BeGeN2 [I-42d] by DFT-r2SCAN -> bulk modulus K 209 GPa
indium tantalum sulfide (In2Ta3S6) [R32, #155] by DFT-r2SCAN -> bulk modulus K 33 GPa
SrCaSeTe [R3m, #160] by PET-OMat-S+D3(BJ) (machine-learned potential) -> bulk modulus K 43 GPa
C3HClTe3 [P21/c, #14] by rVV10 -> bulk modulus K 16 GPa
Ti4Zn3Al intermetallic [Pmmm, #47] by r²SCAN+rVV10 -> bulk modulus K 118 GPa
Zr3Ti3AgIn intermetallic [R3, #146] by DFT-PBEsol -> bulk modulus K 115 GPa
SrCuAu4Ga2 intermetallic [R-3m, #166] by DFT-r2SCAN -> bulk modulus K 80 GPa
rhombohedral LaAlO3 [R-3c] by DFT-r2SCAN -> bulk modulus K 201 GPa; vs experiment: bulk modulus = 177 GPa (rhombohedral perovskite, XRD)
TiTa4Mo [F-43m] by DFT-r2SCAN -> bulk modulus K 184 GPa
BaSn2F10 [C2/c] by DFT-r2SCAN -> bulk modulus K 34 GPa
Sc3Zn2Al4 [C2/m] by DFT-r2SCAN -> bulk modulus K 88 GPa
lithium europium germanide (LiEuGe2) [Pnma, #62] by DFT-r2SCAN -> bulk modulus K 47 GPa
calcium hafnium oxide (Ca2HfO4) [Pbam, #55] by r²SCAN+rVV10 -> bulk modulus K 140 GPa
Ca2Pd2In intermetallic [C2/c, #15] by DFT-r2SCAN -> bulk modulus K 64 GPa
Th2S2SeH2 [R-3m, #166] by PET-OMat-S+D3(BJ) (machine-learned potential) -> bulk modulus K 52 GPa
indium gallium aluminum antimonide (InGa2AlSb4) [P3m1, #156] by DFT-PBEsol -> bulk modulus K 48 GPa
Y6As3P2S [C2/m] by DFT-r2SCAN -> bulk modulus K 87 GPa
Ta4RhAu3 intermetallic [I4/mmm, #139] by DFT-HSE06 -> bulk modulus K 225 GPa
Ba(OCN)I [Pnma] by DFT-r2SCAN -> bulk modulus K 30 GPa
gallium scandium aluminum oxide (Ga6ScAlO12) [R-3, #148] by MACE-MPA-0 (machine-learned potential) -> bulk modulus K 181 GPa
TaNbCrRu intermetallic [F-43m, #216] by DFT-r2SCAN -> bulk modulus K 249 GPa
D022 TiAl3 by DFT-r2SCAN -> bulk modulus K 116 GPa; vs experiment: bulk modulus = 105.6 GPa (tI8, polycrystal, average of single-crystal constants)
vanadium oxide (V2O5) [P-1, #2] by HSE06+D3(BJ) -> bulk modulus K 68 GPa; vs experiment: V2O5 (Pmmn): bulk modulus = 50 GPa
BaTl4 intermetallic [C2/m, #12] by DFT-r2SCAN -> bulk modulus K 31 GPa
yttrium antimonide (YSb) [Cmcm, #63] by DFT-PBEsol -> bulk modulus K 65 GPa; vs experiment: YSb (Fm-3m): bulk modulus = 58 GPa (synchrotron powder X-ray diffraction under pressure)
NiPt6Al [Fmmm] by DFT-r2SCAN -> bulk modulus K 244 GPa
Y3Ag3Al8 intermetallic [Immm, #71] by DFT-r2SCAN -> bulk modulus K 88 GPa
Ca2CrO3(PO4) [Cm, #8] by r²SCAN+U -> bulk modulus K 86 GPa
Sr2Pd3Au intermetallic [R-3m, #166] by DFT-r2SCAN -> bulk modulus K 89 GPa
Zr2TaW3C3 [P4/mmm] by DFT-r2SCAN -> bulk modulus K 270 GPa
titanium gallium boride (Ti2GaB2) [P-6m2, #187] by DFT-r2SCAN -> bulk modulus K 169 GPa
SrAcAl [P63/mmc] by DFT-r2SCAN -> bulk modulus K 32 GPa